Computed values

Within PBEsol+DMFT at 600 K with a fixed double counting, paramagnetic, Fe4P2Zr (P42/mnm) (double counting: fixed, kelvin: 600) is found to have a paramagnet's gap by DMFT of 0.0 eV, a mass enhancement by DMFT of 2.1, an electronic heat capacity coefficient γ by DMFT, per formula unit of 72.0 mJ/(mol K²), a paramagnet's largest lasting local moment along one axis by DMFT of 0.9 μB and a largest instantaneous local moment along one axis by DMFT of 1.97 μB.

Within PBEsol+DMFT at 600 K with a fixed double counting, paramagnetic, CrFeNi2 (I4/mmm) (double counting: fixed, kelvin: 600) is found to have a paramagnet's gap by DMFT of 0.0 eV, a lasting local moment by DMFT of 1.8 μB and an instantaneous local moment by DMFT of 2.65 μB.

In experiments on Fe2Ge2Lu (I4/mmm), the band gap is 0 eV (metallic, no gap). Within PBEsol+DMFT at 600 K with a fixed double counting, paramagnetic, Fe2Ge2Lu (I4/mmm) (double counting: fixed, kelvin: 600) is found to have a paramagnet's gap by DMFT of 0.0 eV, a mass enhancement by DMFT of 3.4, an electronic heat capacity coefficient γ by DMFT, per formula unit of 58.6 mJ/(mol K²), a paramagnet's largest lasting local moment along one axis by DMFT of 1.5 μB and a largest instantaneous local moment along one axis by DMFT of 2.21 μB.

MoO6V2 (P42/mnm) (double counting: fixed, kelvin: 600) was studied in PBEsol+DMFT at 600 K with a fixed double counting, paramagnetic, where its paramagnet's gap by DMFT equals 0.0 eV, its mass enhancement by DMFT equals 2.6, its electronic heat capacity coefficient γ by DMFT, per formula unit equals 86.4 mJ/(mol K²), its paramagnet's largest lasting local moment along one axis by DMFT equals 1.2 μB and its largest instantaneous local moment along one axis by DMFT equals 1.82 μB.

Within PBEsol+DMFT at 600 K with a fixed double counting, paramagnetic, FeLiPd2 (Fm-3m) (double counting: fixed, kelvin: 600) is found to have a paramagnet's gap by DMFT of 0.0 eV, a paramagnet's largest lasting local moment along one axis by DMFT of 3.0 μB and a largest instantaneous local moment along one axis by DMFT of 3.06 μB.

Within PBEsol+DMFT at 600 K with a fixed double counting, paramagnetic, FeZr3 (C2/m) (double counting: fixed, kelvin: 600) is found to have a paramagnet's gap by DMFT of 0.0 eV, a mass enhancement by DMFT of 1.1, an electronic heat capacity coefficient γ by DMFT, per formula unit of 13.8 mJ/(mol K²), a lasting local moment by DMFT of 0.3 μB and an instantaneous local moment by DMFT of 1.80 μB.

CrFeGe2Zr2 (P21/m) (double counting: fixed, kelvin: 600) was studied in PBEsol+DMFT at 600 K with a fixed double counting, paramagnetic, where its paramagnet's gap by DMFT equals 0.0 eV, its lasting local moment by DMFT equals 2.7 μB and its instantaneous local moment by DMFT equals 3.22 μB.

B2MnW (Amm2) (double counting: fixed, kelvin: 600) was studied in PBEsol+DMFT at 600 K with a fixed double counting, paramagnetic, where its paramagnet's gap by DMFT equals 0.0 eV, its paramagnet's largest lasting local moment along one axis by DMFT equals 1.8 μB and its largest instantaneous local moment along one axis by DMFT equals 2.48 μB.

Fe9Ir7 (Pm-3m) (double counting: fixed, kelvin: 600) was studied in PBEsol+DMFT at 600 K with a fixed double counting, paramagnetic, where its paramagnet's gap by DMFT equals 0.0 eV, its paramagnet's largest lasting local moment along one axis by DMFT equals 2.6 μB and its largest instantaneous local moment along one axis by DMFT equals 2.79 μB.

Co5Lu (P6/mmm) (j: 1.0, double counting: fixed, kelvin: 600) was studied in PBEsol+DMFT at 600 K with J = 1 eV and a fixed double counting, paramagnetic, where its paramagnet's gap by DMFT equals 0.0 eV, its mass enhancement by DMFT equals 2.4, its electronic heat capacity coefficient γ by DMFT, per formula unit equals 93.0 mJ/(mol K²), its paramagnet's largest lasting local moment along one axis by DMFT equals 0.8 μB and its largest instantaneous local moment along one axis by DMFT equals 1.62 μB.

Fe2AsS3 (Pm) (double counting: fixed, kelvin: 600) was studied in PBEsol+DMFT at 600 K with a fixed double counting, paramagnetic, where its paramagnet's gap by DMFT equals 0.0 eV, its mass enhancement by DMFT equals 2.0, its electronic heat capacity coefficient γ by DMFT, per formula unit equals 18.7 mJ/(mol K²), its paramagnet's largest lasting local moment along one axis by DMFT equals 0.7 μB and its largest instantaneous local moment along one axis by DMFT equals 1.69 μB.

LiO3Ru (R3c) (double counting: following, kelvin: 600) was studied in PBEsol+DMFT at 600 K, paramagnetic, where its paramagnet's gap by DMFT equals 0.0 eV, its mass enhancement by DMFT equals 2.0, its electronic heat capacity coefficient γ by DMFT, per formula unit equals 17.3 mJ/(mol K²), its paramagnet's largest lasting local moment along one axis by DMFT equals 0.9 μB and its largest instantaneous local moment along one axis by DMFT equals 1.89 μB.